Computed values

PBE run on cubic gallium antimonide finished: volume per atom = 30.3 Å³/atom
PBEsol run on CdPoO3 (Cc, monoclinic) finished: volume per atom = 14.7 Å³/atom
r2SCAN+rVV10 run on SbAs2Se3Cl3 (P31m, trigonal) finished: volume per atom = 30.3 Å³/atom
r²SCAN run on half-Heusler LiInSn finished: volume per atom = 25.2 Å³/atom; vs expt.: volume = 24.80 Å³/atom (diffraction)
RPBE run on rock salt titanium nitride, pressurized to 3 GPa finished: volume per atom = 9.7 Å³/atom; vs expt.: TiN (Fm-3m) at ambient pressure: volume = 9.49 Å³/atom (diffraction)
r2SCAN+rVV10 run on CaTh2I6 (C2/m) finished: volume per atom = 38.6 Å³/atom
PBE run on K3BS3 (P2_1/m, monoclinic) finished: volume per atom = 27.8 Å³/atom; vs expt.: K3BS3 (P21/c): volume = 25.76 Å³/atom (diffraction)
r²SCAN run on NaMgGe (P4/nmm, tetragonal) finished: volume per atom = 23.6 Å³/atom